According to lab measurements, V2PC (P63/mmc, Z = 2, 293 K, powder XRD) has a volume of the conventional unit cell of 89.46 Å³.